DFT results

| crystal | symmetry | case | functional | remark | result | measured |
|---|---|---|---|---|---|---|
| Pd2 S1 Se1 | P-4m2 | - | GAM | without LO-TO splitting | highest optical phonon frequency at Γ 309 1/cm | - |
| D8m W₅Si₃(110)/monoclinic HfO₂(10-1) stack | - | - | r²SCAN+rVV10 | - | closest atomic contact across the interface 1.89 Å; dipole potential step across the interface 0.804 eV | - |
| Ga3 Ti2 | P4/m | - | r²SCAN | - | bulk elastic modulus 119 GPa | - |
| La5CoZn2 | Pbam | - | r²SCAN | - | V_zz at the Co nucleus 16.0 ×10²¹ V/m²; η_Q(Co) 0.14; abs(C_Q) for Co 163 MHz; max. NQR freq. (Co) 34.8 MHz; V_zz at the Zn nucleus 3.76 ×10²¹ V/m²; η_Q(Zn) 0.09 | - |
| F6 Fe1 Ga1 In1 | C2 | - | HSE | - | ε_inf 2.45; RI 1.57; Δn 0.006; R (below E_g) 0.049; electronic polarisability 11.4 Å³ per formula unit | - |
| O4 Pd1 Sb1 | I4₁md | - | r²SCAN | - | average volume per atom 11.6 Å^3/atom | - |
| Cr1 O6 Y3 | R-3 | - | r²SCAN+U | - | spontaneous magnetization 0.26 T | - |
| As1 Li3 | P6₃/mmc | - | r²SCAN | - | average volume per atom 15.9 Å^3/atom | volume = 16.27 Å³/atom (diffraction) |
| C1 N2 Zn1 | I-42d | - | optB88-vdW | - | heat of formation -0.14 eV atom⁻¹ | - |
| K8 Na3 Tl13 | R-3m | - | r²SCAN | - | plasma energy ħω_p 0.77 eV; rms Fermi velocity ⟨v_F²⟩^(1/2) 2.10 ×10⁵ m/s; electrical resistivity times electron MFP 232 ×10⁻¹⁶ Ω m²; smallest intraband plasma frequency 0.74 eV; ħω_p (max) 0.78 eV; ρ_0λ along the best axis 227 ×10⁻¹⁶ Ω m² | - |
| Cu1 Ga7 O28 Si8 | P1 | (010) surface plane | r²SCAN | may be polar | E_surf 1.11 J m-2 | - |
| Fe1 Ni1 O12 V4 | P-1 | - | r²SCAN | - | shear modulus G 39 GPa; Young's modulus E 95 GPa | - |
| a-Hf-Sr-Al-Ba-O (cation ratio Hf:Sr:Al:Ba = 48:22:20:10) | - | - | r²SCAN+rVV10 | a learned potential made the glass | average Born effective charge of Al 2.73 e; average Born effective charge of Ba 2.76 e; average Born effective charge of Hf 4.52 e; average Born effective charge of O -2.25 e; average Born effective charge of Sr 2.54 e | - |
| Bi2 Ca2 O1 Sr2 | I4/mmm | hole transport | r²SCAN + SOC | The undoped crystal's own electrons and holes change the coefficient by 10 μV/K or more up to 10¹⁸ per cm³ at 900 K, and the second set's often at heavier doping and lower temperature too. Those values hang on the gap, and on giving electrons and holes the same relaxation time. r2SCAN usually makes a gap too narrow. HSE06 gives these bands a gap of 0.75 eV | absolute Seebeck coefficient S(T = 900 K) at doping level N = 1e+18 cm⁻³ 271 μV/K; absolute Seebeck coefficient S(T = 900 K) at doping level N = 1e+19 cm⁻³ 344 μV/K; absolute Seebeck coefficient S(T = 900 K) at doping level N = 1e+20 cm⁻³ 168 μV/K; absolute Seebeck coefficient S(T = 900 K) at doping level N = 1e+21 cm⁻³ 47 μV/K | - |
| Al5 Y4 Zr1 | P4/mmm | - | r²SCAN | - | heat of formation -0.42 eV atom⁻¹ | - |
| CaGeO₃ wollastonite | P-1 | N at the O position, Wyckoff 2i, x = 0.26, y = 0.32, z = 0.27, growth conditions giving the defect its lowest formation energy | r²SCAN with HSE06 band edges | - | formation energy at the VBM for charge state +3 -0.99 eV; formation energy at the VBM for charge state 0 2.90 eV; formation energy at the VBM for charge state -1 5.71 eV | - |